We ran r2SCAN+U on triclinic FeGaO3 in P1, no. 1 and found that its CBM effective mass is 27.00 mₑ. We ran r²SCAN on tetragonal Sr2ScRh4Sb3 in P-4m2, no. 115 and found that its DOS at the Fermi level (SOC included) is 0.47 per eV per atom. When monoclinic Ti(CO3)2 in P2_1/c, no. 14 is calculated with r²SCAN, the electron density-of-states effective mass is 1.0 mₑ, the 300 K effective density of conduction-band states NC is 2.6e+19 cm⁻³, the energy of the next conduction band above the lowest one is 0.63 eV, the effective mass of a hole (m*h) is 2.4 mₑ, the hole density-of-states effective mass is 2.4 mₑ and the effective density of states in the valence band at 300 K is 9.5e+19 cm⁻³. When hexagonal Ni2CuAs3 in P6_3/mcm, no. 193 is calculated with GGA-PBEsol, the volume per atom is 14.4 Å³/atom. We ran GFN1-xTB (tight binding) on monoclinic ordered Sn0.25Si0.75 in Cm, no. 8 (+1.5% biaxial strain in the (001) plane) (remark: without LO-TO splitting) and found that its highest optical phonon frequency at Γ is 466 1/cm. We ran r2SCAN+D3(BJ) on In3GaSe2S2 in R3m (+1.5% uniaxial strain along [11-20]) (remark: without LO-TO splitting) and found that its highest optical phonon frequency at Γ is 289 1/cm. We ran r2SCANh on triclinic PbMg8Cd15S24 in P1, no. 1 and found that its magnetic moment per atom is 0.00 Bohr magnetons per atom. We ran r2SCAN+rVV10 on rhombohedral Bi2MnTe4 in R-3m, no. 166 and found that its shear modulus is 19 GPa and its E is 47 GPa. When a native F interstitial (F_i) in cubic perovskite KMgF3 is calculated with r2SCAN with HSE06 band edges, the E_ZPL (electron capture, initial charge 0) is 6.34 eV, the relaxation energy for electron capture in charge state 0 is 2.72 eV, the mean phonon energy of the q → q − 1 electron-capture transition with q = 0 is 63 meV, the lower bound to the Huang-Rhys S factor for electron capture at a centre in charge state 0 is 43.4, the classical barrier for electron capture by multiphonon emission at a center of charge 0 is 1.21 eV and the vertical emission energy for radiative electron capture by the 0 state is 3.63 eV. We ran r²SCAN on orthorhombic CePtIn2 in Cmcm, no. 63 (remark: doubtful: the cell isn't fully relaxed) and found that its magnetic moment per atom is 0.31 Bohr magnetons per atom. We ran r2SCAN+rVV10 on a neutral As vacancy in Ca3In2As4 in Pnnm (site 4g at 0.26 0.57 0, As-rich) and found that its formation energy before geometry optimization is 2.75 eV and its change in total magnetization is 1 μ_B. We ran r2SCAN+rVV10 on W2TeSe3 in P-6m2 and found that its effective mass of holes in the a–b plane is 0.60 mₑ. We ran r²SCAN on MAB phase Mo2AlB2 and found that its magnitude of e²qQ/h at the Al site is 1.52 MHz, its highest nuclear quadrupole resonance frequency of aluminum is 0.434 MHz, its electric field gradient (EFG) Vzz at boron nuclei is -0.42 ×10²¹ V/m², its boron electric field gradient (EFG) asymmetry parameter is 0.91, its magnitude of e²qQ/h at the B site is 0.417 MHz and its highest nuclear quadrupole resonance frequency of boron is 0.236 MHz. We ran r2SCAN+rVV10 on the 155Gd Mössbauer resonance in monoclinic Gd(OH)2Br in P2_1/m, no. 11 and found that its gadolinium isomer shift δIS (rel. to source in SmPd3 matrix) is 0.57 mm/s, its e²qQ for Gd is 6.97 mm/s, its electric field gradient (EFG) Vzz at gadolinium nuclei is 15.8 ×10²¹ V/m² and its gadolinium electric field gradient (EFG) asymmetry parameter is 0.11. In experiments on CeNi2Si2 (I4/mmm), the volume is 15.49 Å³/atom (diffraction). When tetragonal CeNi2Si2 in I4/mmm, no. 139 is calculated with r²SCAN, the volume per atom is 15.4 Å³/atom. We ran r²SCAN on monoclinic Sr5Ga6O14 (001) in P2_1/c, no. 14 (outermost layer half a layer of Sr, subsurface Sr, from the bulk band edges) and found that its surface electron affinity (EA) is -0.67 eV. We ran GGA-PBEsol on orthorhombic Ca2SnP2 in Cmc2_1, no. 36 and found that its volume per atom is 23.6 Å³/atom. When tetragonal TbZn2PN4 in I-42m, no. 121 is calculated with r²SCAN, the per-atom electron population of the occupied Tb(5d) states is 1.6, the DOS-weighted average of E − E_VBM over occupied Tb 5d states is -3.73 eV, the per-atom electron population of the occupied Zn(3d) states is 9.9, the DOS-weighted average of E − E_VBM over occupied Zn 3d states is -6.22 eV, the per-atom electron population of the occupied P(3p) states is 1.2 and the DOS-weighted average of E − E_VBM over occupied P 3p states is -5.76 eV. When orthorhombic LiRhTiO4 in Imma, no. 74 is calculated with HSE, the hole Fermi surface complexity factor (HSE06) is 1.0, the smallest principal hole effective mass (HSE06) is 1.32 mₑ, the largest principal hole effective mass (HSE06) is 3.49 mₑ, the smallest HSE06 direct gap between the top two valence bands near the band edge is 0.12 eV, the assured p-type complexity factor at the HSE06 level is 1.0 and the assured hole density-of-states effective mass (HSE06) is 1.87 mₑ. We ran r2SCAN with HSE06 band edges on the H interstitial (H_i) in monoclinic SbO2F in Cc, no. 9 (in equilibrium with the phases into which the crystal would decompose) (remark: further charges may be stable) and found that its formation energy at the VBM for charge state +1 is -1.88 eV. When rhombohedral BiFe2ScO6 in R3, no. 146 (at 600 K) is calculated with r2SCAN+U, the intragrain lattice thermal conductivity along a for a grain size of 100 nm is 2.0 W/m-K, the lattice thermal conductivity along the b axis within a single 100 nm grain is 2.0 W/m-K and the lattice contribution to the thermal conductivity along c within one grain of size 100 nm is 1.8 W/m-K. We ran r²SCAN on La2Pt4AgGe3 in P-4m2 and found that its average Bader charge of La is 1.70 e, its average Bader charge of Pt is -1.03 e, its average Bader charge of Ag is -0.07 e and its average Bader charge of Ge is 0.26 e. When a substitutional In impurity at the Nb site (InNb) (6-fold site) in tetragonal Nb3B2 in P4/mbm, no. 127 (1 in 18) is calculated with r²SCAN, the a-axis length is 6.221 Å, the c lattice constant is 3.317 Å, the mean distance between the dopant and its 6 nearest neighbours is 2.581 Å and the change in cell volume per atom is 1.171 %. We ran r2SCAN+rVV10 on Fe2VSe4 in Cm and found that its ρλ product along the least favorable axis is 558 ×10⁻¹⁶ Ω m².